At the HSE12 level, orthorhombic Sc$_3$InN$_4$ [Pmmm] (+2.4% biaxial strain parallel to (010)) shows a calculated lowest direct bandgap of 2.127 eV.
At the HSEsol level, a 2D sheet of 3R-tungsten disulfide [R3m] (number of layers: 3) shows a calculated lowest direct bandgap of 2.195 eV. Measurements on bulk WS2 (3R, R3m) find a smallest direct gap of 2.06 eV (77 K, A exciton transition energy, exciton binding not added).
According to HSE, Ca2CdSe2F2 [P-4m2] has a calculated lowest direct bandgap of 3.002 eV.
According to HSE06+D3, monoclinic LiCdI$_3$ [C2/m] ([100] axis strained by +1.6%, remaining dimensions unchanged) has a calculated lowest direct bandgap of 3.657 eV.
According to HSE, InPS3 [Immm] has a calculated lowest direct bandgap of 2.712 eV.
At the AM05 level, orthorhombic MgCdZnHgS$_4$ [Pmm2] (cell parameters taken from MgCdZnHgSe$_4$) shows a calculated lowest direct bandgap of 0.784 eV.
According to r2SCAN0, HgSc2Se2Te2 [C2, #5] has a calculated lowest direct bandgap of 2.931 eV.
According to GGA-PBEsol, GaAlS2 [Pnma] has a calculated lowest direct bandgap of 1.574 eV.
According to DD-RSH-CAM, monoclinic K$_2$H$_2$Te [C2/c] has a calculated lowest direct bandgap of 5.272 eV.
At the HSE level, tetragonal InAl$_4$N$_5$ [I$\bar{4}$] shows a calculated lowest direct bandgap of 4.130 eV. Experimentally, Al0.8In0.2N (alloy, P63mc) has a band gap of 4.44 eV (film, in the basal plane, 300 K, spectroscopic ellipsometry).
At the HSE level, monoclinic SnSi$_7$ [Pm] shows a calculated lowest direct bandgap of 0.587 eV.
According to r²SCAN, rhombohedral Mg$_2$Zn$_3$S$_2$Te$_3$ [R3m] has a calculated lowest direct bandgap of 1.120 eV.
According to B1WC, YNbO4 [I41/amd] (+3% shear strain between [100] and [001]) has a calculated lowest direct bandgap of 5.539 eV. When unstrained YNbO4 (monoclinic fergusonite, C2/c) is measured, the band gap is 4.55 eV (powder, UV-vis diffuse reflectance).
At the GGA-PBEsol level, rhombohedral Ag$_2$CdGeCl$_6$ [R3] shows a calculated lowest direct bandgap of 2.564 eV.
According to RS-DDH, monoclinic C$_{28}$H$_{16}$N$_2$ [C2/c] has a calculated lowest direct bandgap of 2.962 eV.
At the optB88-vdW+U level, trigonal MgZn$_3$S$_3$Se [P3m1] shows a calculated lowest direct bandgap of 1.957 eV.